DFT results

At the r²SCAN with HSE06 band edges level, an interstitial H atom (Hᵢ) in Rh₂O₃(II) (remark: further charges may be stable) shows an unpaired electron number in the q = +1 state of 0.00 and an unpaired electron number in the q = 0 state of 1.
According to r2SCAN, MnZnB (Cmcm) has a worst-axis resistivity scaling figure of merit ρ_0 × λ of 24.5 ×10⁻¹⁶ Ω m².
At the EAM (force field) level, intermetallic Ag₂CuAu₉ (#12) (+1.5% biaxial strain in the (100) plane) shows an energy difference ΔE with respect to the unstrained lattice of 4.461 meV per atom and an average of the two in-plane principal stresses (tension taken as positive) of 2.774 GPa.
According to r²SCAN+rVV10, the silver titanium telluride Ag₄TiTe₄ (#121) (at 300 K) has a lattice thermal conductivity κ_L in the a direction of 0.70 W/(m·K), a b-axis lattice thermal conductivity of 0.70 W/(m·K) and a c-axis lattice thermal conductivity of 0.46 W/(m·K).
At the r²SCAN + spin-orbit coupling level, half-Heusler HfPdSn (F-43m) (remark: The undoped crystal's own electrons and holes change the coefficient by 10 μV/K or more up to 10¹⁹ per cm³ at 600 K and up to 10²⁰ at 900 K, and the second set's often at heavier doping and lower temperature too. Those values, of which some even have their sign reversed, hang on the gap, and on giving electrons and holes the same relaxation time. HSE06 gives these bands a gap of 0.57 eV) shows an intrinsic carrier conc. (T = 300 K) of 6.6e+15 cm⁻³, an intrinsic carrier conc. (T = 600 K) of 1.7e+18 cm⁻³ and an intrinsic carrier conc. (T = 900 K) of 1.4e+19 cm⁻³.
At the r²SCAN+rVV10 level, the potassium silver titanium sulfide K₂Ag₂TiS₄ (#132) shows an E_above_hull of 0.0 meV per atom, a cohesive energy per atom of 3.95 eV per atom and a ρ_calc of 3.53 g cm⁻³.
According to r2SCAN, the gallium aluminum nitride GaAlN₂ (#160) (+2% biaxial strain in the (10-10) plane, other dimensions held) has a lowest optical phonon frequency at Γ (imaginary shown as negative) of 117.8 cm-1, an average ε_∞ of 4.927 and a zero-frequency electronic refractive index (directional average) of 2.220. In experiments on Al0.5Ga0.5N (alloy, P63mc), the electronic permittivity is 4.4 (film, in the basal plane, infrared ellipsometry).
At the HSE06 level, ε-TeI₄ (remark: it relaxed far from the starting structure) shows a ΔH_f of -0.09 eV per atom. As measured, TeI4 (phase not stated) has a formation enthalpy of -35.9 kJ/mol (298.15 K, heat of solution).
At the HSE06 level, neutral Al on the Sc site (Al_Sc) (site 3 of 4) in intermetallic Sc₉ZrAl₂ (#123) (24-atom cell) shows a density of electronic states g(E) within roughly 0.4 eV on either side of the Fermi level of 0.893 states/eV per atom.
At the r²SCAN+rVV10 level, Cs3Nd2ScTe6 (C2/m) shows a valence-band separation E_v1 − E_v2 of 0.00 eV.
According to optPBE-vdW, intermetallic FeCoNi₂ (#139) has a volume of 11.2 Å³ per atom.
At the r²SCAN+rVV10 level, CoVS3 (P21/m) shows a CBM effective mass of 1.80 mₑ.